First-principles data

- cobalt titanium trioxide in #148: r²SCAN+U Néel temperature T_N 36 K, mean-field ordering temperature 52 K, Θ_CW 28 K, energy width of the spin-wave spectrum 16 meV, spin-wave velocity v_sw (maximum) 1.4 km/s; vs expt.: Néel temperature = 38 K (from the dielectric permittivity, on a single crystal), Curie-Weiss temperature = -9.3 K
- Ag2BeSnS4 in #82, Sn_{Ag}, Wyckoff position 2c at (0, 0.5, 0.25), growth conditions giving the defect its lowest formation energy: r²SCAN with HSE06 band edges formation energy at the VBM for charge state +3 -0.22 eV, formation energy at the VBM for charge state +2 -0.03 eV, formation energy at the VBM for charge state +1 0.37 eV, formation energy at the VBM for charge state 0 2.34 eV, formation energy at the VBM for charge state -1 3.95 eV
- Mg4Au3Ga in P4/mmm: SevenNet-l3i5 (machine-learned potential) lowest ω_opt(Γ) (< 0 if imaginary) 34.60 cm-1
- ullmannite-type PdSbSe: r2SCAN density of states at the Fermi energy 0.42 per eV per atom
- Zr10Sn3Sb3 in P-62m: r2SCAN imaginary part of the interband dielectric function at 0.5 eV 57, imaginary part of the interband dielectric function at 0.75 eV 36, imaginary part of the interband dielectric function at 1 eV 27, imaginary part of the interband dielectric function at 1.25 eV 24, imaginary part of the interband dielectric function at 1.5 eV 25, imaginary part of the interband dielectric function at 2 eV 18
- VRuPt2 in #123: PET-OMat-S (machine-learned potential) cell volume per atom 14.4 Å3/atom
- CuV2Se6 in C2/m: r²SCAN+rVV10 crystal density 5.807 g/cm³, average distance from each atom to its closest neighbor 2.434 Å, unit cell dimension a 12.42 Å, unit cell dimension b 3.249 Å, length of lattice vector c 10.20 Å, conventional unit-cell parameter β 117.4 °
- YCF7 in #4: r²SCAN+rVV10 cell volume per atom 13.0 Å3/atom
- Cr3TeI6Br in #156: r²SCAN+U+rVV10 E_hull 16 meV/atom, crystal density 5.37 g/cm³, formation energy with SOC -0.561 eV atom⁻¹
- Cs2KI3 in P-3m1, (10-10) surface, 13.6 Å film: HSE12 (remark: doubtful: it includes the strain energy of another functional's geometry) surface formation energy 0.19 J/m²
- Pt2Sn in #62: HSE06 calculated band gap 0.00 eV
- MoSeTe in P-3m1: optB88-vdW cell volume per atom 24.3 Å3/atom